Simulation summary

r2SCAN+U run on FeB4O7 (space group P21/m), at 300 K finished: lattice thermal conductivity κL in the a direction = 10 W m-1 K-1, phonon thermal conductivity along b = 13 W m-1 K-1, lattice thermal conductivity along the c axis = 9.6 W m-1 K-1
r²SCAN run on Tb3Cu3Sb4 (space group I-43d), at 300 K finished: lattice thermal conductivity (kL) = 2.2 W m-1 K-1, lattice thermal conductivity without isotope scattering = 2.2 W m-1 K-1, lattice thermal conductivity including grain-boundary scattering (100 nm grains) = 1.5 W m-1 K-1, phonon thermal diffusivity = 1.2 mm²/s, CV per unit volume = 1.83 MJ/(m³ K), anharmonic phonon line width in % of frequency (heat-capacity-weighted average) = 1.2
r²SCAN run on Ag2Cr2SbS6 (space group C2/m), evaluated at temperature T = 600 K finished: lattice thermal conductivity (kL) = 2.4 W m-1 K-1, lattice thermal conductivity without isotope scattering = 2.4 W m-1 K-1, lattice thermal conductivity including grain-boundary scattering (100 nm grains) = 2.0 W m-1 K-1, phonon thermal diffusivity = 1.3 mm²/s, CV per unit volume = 1.78 MJ/(m³ K), anharmonic phonon line width in % of frequency (heat-capacity-weighted average) = 7.0
r2SCAN+U run on CoIn2TeO8 (space group Cmmm), at 300 K finished: lattice thermal conductivity κL in the a direction = 11 W m-1 K-1, phonon thermal conductivity along b = 8.0 W m-1 K-1, lattice thermal conductivity along the c axis = 9.9 W m-1 K-1
r²SCAN run on RuSbAs (space group Pmn2_1), evaluated at temperature T = 600 K finished: lattice thermal conductivity (kL) = 11 W m-1 K-1, lattice thermal conductivity without isotope scattering = 12 W m-1 K-1, lattice thermal conductivity including grain-boundary scattering (100 nm grains) = 8.1 W m-1 K-1, phonon thermal diffusivity = 5.4 mm²/s, CV per unit volume = 2.13 MJ/(m³ K), anharmonic phonon line width in % of frequency (heat-capacity-weighted average) = 0.66
r²SCAN run on PdPtS2 (space group Pmmm), evaluated at temperature T = 300 K finished: lattice thermal conductivity (kL) = 52 W m-1 K-1, lattice thermal conductivity without isotope scattering = 57 W m-1 K-1, lattice thermal conductivity including grain-boundary scattering (100 nm grains) = 21 W m-1 K-1, phonon thermal diffusivity = 27 mm²/s, CV per unit volume = 1.93 MJ/(m³ K), anharmonic phonon line width in % of frequency (heat-capacity-weighted average) = 0.29
r²SCAN run on gallium oxide (space group Pbcn), evaluated at temperature T = 300 K finished: lattice thermal conductivity (kL) = 9.5 W m-1 K-1, lattice thermal conductivity without isotope scattering = 9.6 W m-1 K-1, lattice thermal conductivity including grain-boundary scattering (100 nm grains) = 6.6 W m-1 K-1, phonon thermal diffusivity = 2.9 mm²/s, CV per unit volume = 3.28 MJ/(m³ K), anharmonic phonon line width in % of frequency (heat-capacity-weighted average) = 2.1; vs lab value: Ga2O3 (β, C2/m): thermal conductivity 21 W/(m K)
r²SCAN run on CuTi2O5 (space group C2/c), at 600 K finished: lattice thermal conductivity (kL) = 3.2 W m-1 K-1, lattice thermal conductivity without isotope scattering = 3.2 W m-1 K-1, lattice thermal conductivity including grain-boundary scattering (100 nm grains) = 2.9 W m-1 K-1, phonon thermal diffusivity = 0.88 mm²/s, CV per unit volume = 3.63 MJ/(m³ K), anharmonic phonon line width in % of frequency (heat-capacity-weighted average) = 6.8
r²SCAN run on ZnInAlO4 (space group Cmcm), evaluated at temperature T = 600 K finished: lattice thermal conductivity κL in the a direction = 6.8 W m-1 K-1, phonon thermal conductivity along b = 7.4 W m-1 K-1, lattice thermal conductivity along the c axis = 9.3 W m-1 K-1
r²SCAN run on ordered Ba0.5Sr1.5Si (space group Pmc2_1), evaluated at temperature T = 600 K finished: lattice thermal conductivity κL in the a direction = 0.62 W m-1 K-1, phonon thermal conductivity along b = 0.59 W m-1 K-1, lattice thermal conductivity along the c axis = 0.55 W m-1 K-1
r2SCAN+U run on MgNiCoF6 (space group P-31c), evaluated at temperature T = 600 K finished: lattice thermal conductivity κL in the a direction = 4.2 W m-1 K-1, phonon thermal conductivity along b = 4.2 W m-1 K-1, lattice thermal conductivity along the c axis = 3.6 W m-1 K-1
r2SCAN+rVV10 run on BaSr3Te4 (space group Pm-3m), at 300 K finished: lattice thermal conductivity (kL) = 7.2 W m-1 K-1, lattice thermal conductivity without isotope scattering = 7.4 W m-1 K-1, lattice thermal conductivity including grain-boundary scattering (100 nm grains) = 4.7 W m-1 K-1, phonon thermal diffusivity = 6.9 mm²/s, CV per unit volume = 1.05 MJ/(m³ K), anharmonic phonon line width in % of frequency (heat-capacity-weighted average) = 1.0
r²SCAN run on FeCo2B (space group Pnma), at 300 K (remark: metallic, and in good metals electrons carry most of the heat; the lattice part leaves out scattering by electrons, so may be too high) finished: lattice thermal conductivity κL in the a direction = 9.8 W m-1 K-1, phonon thermal conductivity along b = 11 W m-1 K-1, lattice thermal conductivity along the c axis = 8.2 W m-1 K-1
r²SCAN run on double perovskite Ca2InSbO6, evaluated at temperature T = 300 K finished: lattice thermal conductivity κL in the a direction = 5.0 W m-1 K-1, phonon thermal conductivity along b = 4.9 W m-1 K-1, lattice thermal conductivity along the c axis = 5.2 W m-1 K-1
r²SCAN run on DyAsSe (space group Pnma), evaluated at temperature T = 600 K (remark: metallic, and in good metals electrons carry most of the heat; the lattice part leaves out scattering by electrons, so may be too high) finished: lattice thermal conductivity κL in the a direction = 1.4 W m-1 K-1, phonon thermal conductivity along b = 3.7 W m-1 K-1, lattice thermal conductivity along the c axis = 3.2 W m-1 K-1
r²SCAN run on La6MnGe2S14 (space group P3), evaluated at temperature T = 300 K finished: lattice thermal conductivity (kL) = 1.9 W m-1 K-1, lattice thermal conductivity without isotope scattering = 1.9 W m-1 K-1, lattice thermal conductivity including grain-boundary scattering (100 nm grains) = 1.2 W m-1 K-1, phonon thermal diffusivity = 1.2 mm²/s, CV per unit volume = 1.60 MJ/(m³ K), anharmonic phonon line width in % of frequency (heat-capacity-weighted average) = 2.4
r2SCAN+rVV10 run on Ba3NbAs3O (space group Pnma), evaluated at temperature T = 600 K finished: lattice thermal conductivity (kL) = 1.1 W m-1 K-1, lattice thermal conductivity without isotope scattering = 1.1 W m-1 K-1, lattice thermal conductivity including grain-boundary scattering (100 nm grains) = 0.90 W m-1 K-1, phonon thermal diffusivity = 0.86 mm²/s, CV per unit volume = 1.28 MJ/(m³ K), anharmonic phonon line width in % of frequency (heat-capacity-weighted average) = 3.1
r²SCAN run on scheelite strontium tungstate, evaluated at temperature T = 300 K finished: lattice thermal conductivity κL in the a direction = 3.2 W m-1 K-1, phonon thermal conductivity along b = 3.2 W m-1 K-1, lattice thermal conductivity along the c axis = 3.0 W m-1 K-1; vs lab value: thermal conductivity 3.133 W/(m K) (in the basal plane, 303.15 K, laser flash diffusivity with DSC specific heat), thermal conductivity 2.948 W/(m K) (scheelite, along c)
r2SCAN+U run on Sr2YFe3O8 (space group P4/mmm), at 300 K finished: lattice thermal conductivity (kL) = 4.5 W m-1 K-1, lattice thermal conductivity without isotope scattering = 4.5 W m-1 K-1, lattice thermal conductivity including grain-boundary scattering (100 nm grains) = 3.4 W m-1 K-1, phonon thermal diffusivity = 1.7 mm²/s, CV per unit volume = 2.69 MJ/(m³ K), anharmonic phonon line width in % of frequency (heat-capacity-weighted average) = 4.1
r²SCAN run on Ce4O4S3 (space group Pbam), at 300 K finished: lattice thermal conductivity κL in the a direction = 1.8 W m-1 K-1, phonon thermal conductivity along b = 1.3 W m-1 K-1, lattice thermal conductivity along the c axis = 2.6 W m-1 K-1
r²SCAN run on ZrV2Se4 (space group Cm), evaluated at temperature T = 600 K finished: lattice thermal conductivity κL in the a direction = 2.4 W m-1 K-1, phonon thermal conductivity along b = 3.2 W m-1 K-1, lattice thermal conductivity along the c axis = 2.2 W m-1 K-1
r2SCAN+rVV10 run on CsIn7S9 (space group Pmmn), evaluated at temperature T = 600 K finished: lattice thermal conductivity κL in the a direction = 1.0 W m-1 K-1, phonon thermal conductivity along b = 0.38 W m-1 K-1, lattice thermal conductivity along the c axis = 0.56 W m-1 K-1
r²SCAN run on GdZnAsO (space group P4/nmm), at 600 K finished: lattice thermal conductivity (kL) = 3.0 W m-1 K-1, lattice thermal conductivity without isotope scattering = 3.0 W m-1 K-1, lattice thermal conductivity including grain-boundary scattering (100 nm grains) = 2.4 W m-1 K-1, phonon thermal diffusivity = 1.3 mm²/s, CV per unit volume = 2.30 MJ/(m³ K), anharmonic phonon line width in % of frequency (heat-capacity-weighted average) = 4.6
r2SCAN+U run on Fe2Pt2O7 (space group Fd-3m), at 600 K finished: lattice thermal conductivity (kL) = 3.3 W m-1 K-1, lattice thermal conductivity without isotope scattering = 3.3 W m-1 K-1, lattice thermal conductivity including grain-boundary scattering (100 nm grains) = 2.5 W m-1 K-1, phonon thermal diffusivity = 0.90 mm²/s, CV per unit volume = 3.64 MJ/(m³ K), anharmonic phonon line width in % of frequency (heat-capacity-weighted average) = 7.9